First-principles data

bismuth orthoniobate (BiNbO$_{4}$) (space group Cmc2$_{1}$, No. 36), uniaxial strain ε = +0.75% along [010]
functional: SevenNet-0 (machine-learned potential)
strain energy: 0.175 meV per atom
uniaxial normal stress (compression negative): 0.506 GPa

bismuth tellurium iodide (BiTeI) (space group P2$_{1}$/m, No. 11)
functional: r²SCAN+rVV10
E_above_hull: 10 meV per atom
cohesive energy per atom: 2.57 eV per atom
calculated density: 6.60 g/cm³
heat of formation with spin-orbit effects included: -0.320 eV per atom
observed: BiTeI (P3m1): density 6.91 g/cm³ (experimental density), formation enthalpy -82.58 kJ/mol (298 K, EMF data of Aliev and Babanly 2008)

Y$_{3}$Zn$_{4}$Al$_{7}$ (space group C2/m, No. 12)
functional: r2SCAN meta-GGA
11 component of the elastic stiffness tensor in Voigt notation: 165 GPa
12 component of the elastic stiffness tensor in Voigt notation: 42.9 GPa
13 component of the elastic stiffness tensor in Voigt notation: 37.3 GPa
22 component of the elastic stiffness tensor in Voigt notation: 160 GPa
23 component of the elastic stiffness tensor in Voigt notation: 63.1 GPa
33 component of the elastic stiffness tensor in Voigt notation: 162 GPa

Y$_{2}$In$_{2}$AlN$_{5}$ (space group R$\bar{3}$m, No. 166)
functional: HSE06 hybrid DFT
lowest zone-center optical phonon frequency (negative if imaginary): 78.45 cm^-1